Simulation summary

PBEsol run on rhombohedral MoZrSnSe6 (R3, rhombohedral) (remark: doubtful: it includes the strain energy of another functional's geometry) finished: formation enthalpy = -0.59 eV per atom
r2SCAN run on orthorhombic Ti2Pd3 (Cmcm, orthorhombic) finished: formation enthalpy = -0.62 eV per atom
r2SCAN run on cubic NaCu3TiS4 (P-43m, cubic) finished: formation enthalpy = -0.95 eV per atom
HSE06+D3 run on CuZn2AlTe4 (I-42m) finished: formation enthalpy = -0.47 eV per atom
PBEsol run on zinc-blende ZnS (F-43m, cubic) finished: formation enthalpy = -0.82 eV per atom [experiment: formation enthalpy = -206.1 kJ/mol]
r²SCAN+rVV10 run on NaCaYCl6 (P-31c) finished: formation enthalpy = -2.61 eV per atom
r2SCAN run on YScGa6 (P-6m2) finished: formation enthalpy = -0.51 eV per atom
PET-MAD-S 1.6 (machine-learned potential) run on Pt5InSi (P4/mmm) finished: formation enthalpy = -0.60 eV per atom
r²SCAN+U run on rhombohedral CsNpI6 (R-3m, rhombohedral) finished: formation enthalpy = -1.09 eV per atom
r²SCAN+rVV10 run on rhombohedral Bi3SbTe6 (R3m, rhombohedral) finished: formation enthalpy = -0.23 eV per atom
PET-OMat-S (machine-learned potential) run on orthorhombic Y3Ni4As4 (Immm, orthorhombic) finished: formation enthalpy = -0.94 eV per atom
r2SCAN run on monoclinic Ba4RhAsCl2 (P2/m, monoclinic) finished: formation enthalpy = -1.63 eV per atom
PBEsol run on chalcopyrite LiInTe2 (I-42d, tetragonal) finished: formation enthalpy = -0.57 eV per atom
r²SCAN+rVV10 run on monoclinic K3DyY2S6 (C2/m, monoclinic) finished: formation enthalpy = -2.21 eV per atom
r2SCAN run on CaZn(CO3)2 (R-3) finished: formation enthalpy = -2.00 eV per atom
r²SCAN+rVV10 run on orthorhombic La4SiBiN (Cmcm, orthorhombic) finished: formation enthalpy = -1.04 eV per atom